At the DFT (LDA) level, BaSrCa2Sn2 [Pmn21, #31] (+5.4% shear, axes [001] and [100]) (remark: doubtful: the gap is so narrow that the bands may be inverted) shows a harmonic mean of the directional hole effective masses of 0.411 m_e. According to DFT-r2SCAN, MoSBr [F-43m, #216] has an atomic volume of 21.0 Å^3/atom. According to DFT-r2SCAN, EuCuZnP2 [P3m1, #156] has a maximum magnetic moment on an individual atom of 6.59 Bohr magnetons, a μ_0M of 0.82 T, a Fermi-level spin polarization magnitude of 56 % and an energetic preference for ferromagnetism over the lowest-lying alternative ordering of 0.0 meV per magnetic atom. According to DFT-r2SCAN, VFeCo3B5 [P21/m] has a maximum magnetic moment on an individual atom of 1.70 Bohr magnetons, a μ_0M of 0.00 T, a Fermi-level spin polarization magnitude of 0.0 % and an energetic preference for ferromagnetism over the lowest-lying alternative ordering of -35 meV per magnetic atom. According to r2SCAN+rVV10, Ac2RuAl [Pmmn] has a formation energy of -0.27 eV/atom. According to r2SCAN+rVV10, HfBCl [P-3m1] has a calculated band gap E_g of 0.00 eV. At the r2SCAN+rVV10 with independent particles and HSE06's gap, where absorption reaches 1 per μm level, LuScW2N6 [Pc, #7] (gap: HSE06, wavelength: 800, thickness: 500) shows a photon energy at α = 1 × 10⁴ cm⁻¹ of 2.25 eV. According to DFT-PBE, Sc2GaAlN4 [Pmm2] has a formation energy of -1.23 eV/atom. At the r2SCAN+D4 level, PH3F2 [P63/mmc] shows a theoretical density of 1.84 g/cm3. According to DFT-r2SCAN, Ba2PdTiO6 [Fm-3m] has a theoretical density of 6.80 g/cm3, a formation energy ΔE_cp relative to the most competing phases of 43 meV atom⁻¹ and a cohesive energy of 5.47 eV/atom. At the the Hubbard-I limit (on PBEsol, with multiplets scaled to measurement) level, SmYSb [I4/mmm, #139] shows an energy of the unoccupied 4f level above the Fermi level of 0.47 eV and a rare-earth valence (Hubbard-I) of 3. According to r2SCAN+rVV10, SnAsBr [P-3m1] has a formation energy ΔE_cp relative to the most competing phases of 108 meV atom⁻¹. At the DFT-r2SCAN level, Ga2(CN2)3 [R-3c, #167] shows a magnetic moment per atom of 0.00 μB/atom. At the DFT-r2SCAN level, BaY2CuO5 [Pnma] shows a theoretical density of 6.19 g/cm3, a formation energy ΔE_cp relative to the most competing phases of -7 meV atom⁻¹ and a cohesive energy of 6.14 eV/atom. In the lab, BaY2CuO5 (Pnma) shows a density of 6.22 g/cm³ (single crystal, X-ray density, single-crystal X-ray diffraction). At the DFT-r2SCAN level, ScZr3Cd4 [Im-3m, #229] shows a formation energy of -0.15 eV/atom. According to r2SCAN+rVV10, NaGe3P3 [Pmc21] has a theoretical density of 3.56 g/cm3, a formation energy ΔE_cp relative to the most competing phases of -21 meV atom⁻¹ and a cohesive energy of 3.64 eV/atom. According to WC, CoIr [P-6m2, #187] (3/3 SL) has an electronic DOS in a window of about ±0.4 eV centered on the Fermi energy of 1.125 states/eV per atom, an electron spin polarization in an energy window around E_F of -11.63 % and a highest spin magnetic moment among all atomic sites of 1.743 Bohr magnetons. According to DFT-r2SCAN, TiVO3N [C2/m, #12] has a theoretical density of 3.79 g/cm3, a formation energy ΔE_cp relative to the most competing phases of 218 meV atom⁻¹ and a cohesive energy of 6.12 eV/atom. At the DFT-PBEsol level, K3OI [Pm-3m, #221] (at 6 GPa) (remark: without LO-TO splitting) shows a top zone-centre optical mode of 322 cm⁻¹. According to PBEsol+DMFT at 600 K with a fixed double counting, paramagnetic, SrCoPH [P4/nmm, #129] has a charge gap of the paramagnetic DMFT solution of 0.0 eV, a DFT+DMFT mass enhancement factor of 1.5, a DMFT-calculated electronic heat capacity coefficient per f.u. of 9.0 mJ/(mol K²), a largest instantaneous local magnetic moment along one axis from DMFT of 1.41 Bohr magnetons and a max. long-lived local moment m_z (DMFT, PM phase) of 0.3 Bohr magnetons. According to DFT-PBEsol, NaNCO [R3m, #160] (+0.75% isotropic strain within the (0001) plane) has a frequency of the lowest Γ-point optical mode (negative values denote imaginary frequencies) of 116.5 cm⁻¹. At the DFT-PBEsol level, KI [Fm-3m, #225] shows a theoretical density of 3.237 g/cm3, an average distance from each atom to its closest neighbor of 3.492 Å, a lattice constant a of 6.984 Å and an average nearest-neighbor distance at the 6-coordinate I site of 3.492 Å. In experiments on it, the density is 3.13 g/cm³ (theoretical density) and a = 7.066 Å (cubic). According to DFT-r2SCAN, InTe [I4/mcm, #140] has a formation energy of -0.14 eV/atom. At the DFT-r2SCAN level, L12 YPt3 shows an electron-phonon coupling constant λ of 0.278 and a 300 K electron mean free path of 11.36 nm.